First-principles data

With rev-vdW-DF2, we obtain for a (110) slab of B2 ScPt [Pm-3m, No. 221] (11.5 Å thick) a workfunction of 3.80 eV.
Calculations on BaPtIn6 [P4/mmm] with DFT-r2SCAN yield a net magnetic moment μ of 0.00 μB per atom.
With DFT-r2SCAN, we obtain for MoSi2-type Ti$_2$Pd a λ of 0.30, a share of the total EPC constant due to the three lowest-frequency phonon branches of 56 %, a superconducting transition temperature of 0.00 K, an anisotropic T$_c$ of 0.00 K, an electronic specific heat coefficient γ including electron-phonon enhancement of 5.2 mJ/(K² mol of formula units) and a DOS at E$_F$ summed over both spin channels of 0.57 per eV per atom.
Calculations on orthorhombic Ni$_3$Ir$_2$Ga$_3$ [Cmmm, No. 65] with DFT-r2SCAN yield a net magnetic moment μ of 0.09 μB per atom.
With SOGGA, we obtain for rhombohedral NaBrF$_2$ [R-3m, No. 166] a calculated energy band gap of 1.54 eV.
With DFT-r2SCAN, we obtain for monoclinic Mo$_4$Mn$_2$Al$_3$C$_3$ [C2/c, No. 15] a cell volume per atom of 12.8 Å^3/atom.
With r2SCAN+rVV10, we obtain for rhombohedral Ba$_8$Rh$_3$Pd [R-3m, No. 166] a layer strain upon isolation from the bulk of -0.7 %, a stacking period per layer in the parent crystal of 7.02 Å and a shortest interlayer contact of 4.59 Å.
Calculations on rhombohedral Mg$_2$Al$_3$TiS$_8$ [R-3m, No. 166] with DFT-r2SCAN yield a paramagnetic Curie–Weiss temperature of -10 K.
With MS-B86bl, we obtain for rock-salt InSe [Fm-3m] a formation energy from the elements of -0.35 eV atom⁻¹. Experimentally, InSe (phase not stated) has a formation enthalpy of -118 kJ/mol (298.15 K).
With PET-OMat-S (machine-learned potential), we obtain for orthorhombic K$_2$VI$_3$F [Immm, No. 71] a lowest Γ-point phonon frequency excluding acoustic modes (imaginary reported as negative) of 31.44 1/cm.
Calculations on rhombohedral NaHoS$_2$ [R-3m, No. 166] with r2SCAN shifted to the HSE06 gap yield a n$_o$(589 nm) of 2.35 and a n$_c$(589 nm) of 2.21.
With r2SCAN+rVV10 with HSE06 band edges, we obtain for N substituting for Se (N$_{\mathrm{Se}}$) in trigonal ordered MoSe$_{0.5}$S$_{1.5}$ [P3m1, No. 156] a (1-/0) charge transition level above the VBM of 0.29 eV and a (1-/0) charge transition level below the CBM of 0.88 eV.
With DFT-r2SCAN, we obtain for the 193Ir Mössbauer spectrum of orthorhombic Ho$_3$Ir$_2$Ge$_3$ [Cmcm, No. 63] an Ir isomer shift relative to Ir metal of 0.54 mm/s.
With DFT-r2SCAN, we obtain for orthorhombic Ni₄NdSi [Cmmm, no. 65] a minimum nickel–silicon bond distance d$_{min}$ of 2.35 Å and a minimum neodymium–nickel bond distance d$_{min}$ of 2.81 Å.
Calculations on Ta substituting for Y (Ta$_{\mathrm{Y}}$) in O$_{60}$Y$_{40}$ glass (averaged over sites) with DFT-HSE06 (remark: this method failed its lab check; a learned potential made the glass) yield an effective correlation energy U for charge state 0 of 0.63 eV.
Calculations on cubic BaSrYNbO$_6$ [F-43m, No. 216] with r2SCAN shifted to the HSE06 gap yield a direct absorption edge (α = 10 μm⁻¹) of 5.01 eV, a direct absorption coefficient at 589 nm of 0.00 per μm and an ideal solar cell efficiency for a 0.5 μm thick absorber with direct absorption only of 0.0 %.
With DFT-PBEsol, we obtain for AlB2-type MgB$_2$ [P6/mmm, No. 191] a c$_{13}$ of 33.28 GPa, a c$_{33}$ of 270.4 GPa, a c$_{44}$ of 77.44 GPa, a ν (Hill average) of 0.175, a speed of sound (longitudinal, polycrystalline) of 10.90 km s⁻¹ and an aggregate shear-wave velocity V$_S$ of 6.840 km s⁻¹. When it is measured, the Poisson's ratio is 0.183 (ceramic, resonant ultrasound spectroscopy).
Calculations on NbFe2 [Fd-3m] (j: 0.41, double counting: fixed, bands: pbesol, kelvin: 600) with PBEsol+DMFT at 600 K with J = 0.41 eV and a fixed double counting yield a share of the density of states projected onto magnetic ions at the poorer gap edge in dynamical mean-field theory (0 if there is no gap or a wide band sets it) of 0.00 %.
With DFT-r2SCAN, we obtain for hexagonal Hf$_6$Ga$_2$B [P-62m, No. 189] an absorptive part of the interband relative permittivity at 3 eV of 13 and an absorptive part of the interband relative permittivity at 5 eV of 9.6.
Calculations on monoclinic ZrNiPd [C2/m, No. 12] with DFT-r2SCAN yield a free-carrier plasma frequency of 3.51 eV, a r.m.s. Fermi speed of 3.39 ×10⁵ m/s, a resistivity–mean free path product (ρλ) of 15.1 ×10⁻¹⁶ Ω m², a smallest principal plasma frequency of 2.88 eV, a plasma frequency along the direction where it is highest of 3.95 eV and a ρ$_{0λ}$ along the best axis of 12.6 ×10⁻¹⁶ Ω m².
Calculations on monoclinic Li$_2$GeSeTe [P2$_1$/m, No. 11] with SevenNet-0 (machine-learned potential) yield a lowest Γ-point phonon frequency excluding acoustic modes (imaginary reported as negative) of 22.39 1/cm.
With MACE-MPA-0 (machine-learned potential), we obtain for 10H-ZnS [P63mc] a cell volume per atom of 20.2 Å^3/atom. When it is measured, the volume is 19.76 Å³/atom (10-layer polytype, diffraction).
Calculations on ferroelectric SrBi$_2$Nb$_2$O$_9$ with DFT-r2SCAN yield a number of electrons in occupied 2p states per O atom of 4.9 and an oxygen 2p band centre (filled states only, valence band top at zero) of -2.22 eV.
Calculations on hexagonal SmCuSn [P6$_3$mc, No. 186] with DFT-HSE06 yield a Seebeck tensor component S$_{aa}$ at 300 K without doping of -12 μV K⁻¹, a Seebeck tensor component S$_{aa}$ at 600 K without doping of -21 μV K⁻¹, a Seebeck tensor component S$_{aa}$ at 900 K without doping of -25 μV K⁻¹, a Seebeck tensor component S$_{cc}$ at 300 K without doping of -17 μV K⁻¹, a Seebeck tensor component S$_{cc}$ at 600 K without doping of -30 μV K⁻¹ and a Seebeck tensor component S$_{cc}$ at 900 K without doping of -38 μV K⁻¹.
Calculations on electrons in the conduction band of monoclinic Sr$_3$MoO$_6$ [C2/m, No. 12] with HSE06 + spin-orbit coupling yield a thermoelectric power (TEP) at 300 K with doping of 1e+18 per cubic centimetre of -534 μV K⁻¹, a thermoelectric power (TEP) at 300 K with doping of 1e+19 per cubic centimetre of -339 μV K⁻¹, a thermoelectric power (TEP) at 300 K with doping of 1e+20 per cubic centimetre of -169 μV K⁻¹ and a thermoelectric power (TEP) at 300 K with doping of 1e+21 per cubic centimetre of -85 μV K⁻¹.
With DFT-r2SCAN, we obtain for monoclinic Na$_3$SnSiO$_4$(BO$_3$) [P2$_1$/m, No. 11] a V$_{zz}$(Sn) of -3.46 ×10²¹ V/m², a quadrupole asymmetry parameter for tin of 0.10, a V$_{zz}$(Si) of 0.60 ×10²¹ V/m², a quadrupole asymmetry parameter for silicon of 0.09, a V$_{zz}$(B) of 2.57 ×10²¹ V/m² and a quadrupole asymmetry parameter for boron of 0.42.
With DFT-r2SCAN, we obtain for LiRuF6 [R-3] a number of electrons in occupied 4d states per Ru atom of 5.2, a ruthenium 4d band centre (filled states only, valence band top at zero) of -4.27 eV, a number of electrons in occupied 2p states per F atom of 5.5 and a fluorine 2p band centre (filled states only, valence band top at zero) of -3.03 eV.
Calculations on tetragonal NdRbTe₄ [P4/nbm, no. 125] with r2SCAN+rVV10 yield an avg. Bader charge (Rb) of 0.79 e, an avg. Bader charge (Nd) of 1.71 e and an avg. Bader charge (Te) of -0.63 e.
With DFT-r2SCAN, we obtain for trigonal LaSc$_2$MgPt$_2$ [P-3m1, No. 164] a formation energy from the elements of -0.95 eV atom⁻¹.
Calculations on orthorhombic Sm$_2$Tl [Pmmn, No. 59] with DFT-r2SCAN yield a bulk modulus B of 54 GPa.
With DFT-r2SCAN, we obtain for Ti8Zn2C3N3 [P-3m1] an average volume of titanium atoms by Bader partitioning of 8.9 Å³, an average volume of zinc atoms by Bader partitioning of 21.1 Å³, an average volume of carbon atoms by Bader partitioning of 12.5 Å³ and an average volume of nitrogen atoms by Bader partitioning of 11.5 Å³.
With DFT-r2SCAN, we obtain for HfZrAg4 [P4/mmm] a net magnetic moment μ of 0.03 μB per atom.